Calculated properties

sodium indate (R-3m, No. 166); r2SCAN0; calculated band gap: 4.8 eV; vs lab value: band gap = 3.9 eV (rhombohedral delafossite, powder, diffuse reflectance spectroscopy)
MoYN3 (P2_1/m, No. 11), n-type carriers; r2SCAN+SOC; highest power factor over relaxation time (300 K): 4.1 ×10¹⁰ W/(m K² s); highest power factor over relaxation time (600 K): 10 ×10¹⁰ W/(m K² s); highest power factor over relaxation time (900 K): 17 ×10¹⁰ W/(m K² s)
Y2InC (P63/mmc); HISS; density of states within about 0.2 eV of the Fermi level: 0.364 states/eV per atom
TiPd2Sb (P4/mmm, No. 123); r²SCAN; reflectance (450 nm): 49 %; reflectance (550 nm): 49 %; reflectance (633 nm): 45 %; reflectance (650 nm): 45 %
α-elemental iron, (110)-plane biaxial strain: +2%; r²SCAN; calculated band gap: 0.0 eV; vs lab value: unstrained Fe (Im-3m): band gap = 0 eV (a metal, no gap)
hafnium zirconate (Pc, No. 7), La-La pair (La_Hf–La_Zr), ordered arrangement of the alloy atoms; HSE06 (remark: the host may rearrange around La_Hf–La_Zr(+2); the host may rearrange around La_Hf(+2); the host may rearrange around La_Zr(+2)); binding energy (positive if they attract) (Fermi level at the host's own trapped hole's level): 0.65 eV
Ag2CeNa2S4 (C2/m, No. 12); r²SCAN; mean electron effective mass: 34.00 m_e
CdICl (P21/m); r2SCAN+rVV10; energy above hull: 16 meV/atom; cohesive energy: 2.42 eV/atom; density: 4.83 g/cm³; formation energy with spin-orbit coupling: -1.045 eV/atom
IrTiSr2O6 (C2/m, No. 12); HSE06; calculated gap of one spin: 2.84 eV
lanthanum indium oxide (Imma, No. 74), hole transport; r2SCAN+SOC; highest power factor over relaxation time (with a coefficient of at least 100 microvolt per K, 300 K): 17 ×10¹⁰ W/(m K² s)
GaZnAg2S4 (I-4, No. 82); r²SCAN; mean Bader basin volume (Ag): 21.1 Å³; mean Bader basin volume (Zn): 13.1 Å³; mean Bader basin volume (Ga): 12.5 Å³; mean Bader basin volume (S): 25.6 Å³
Ho3Se4O12F (P6_3mc, No. 186); r2SCAN shifted to the HSE06 gap; refractive index at long wavelengths: 1.78; electronic permittivity: 3.16; refractive index at 589 nm: 1.80; birefringence at long wavelengths: 0.006; birefringence at 589 nm: 0.008; Abbe number: 44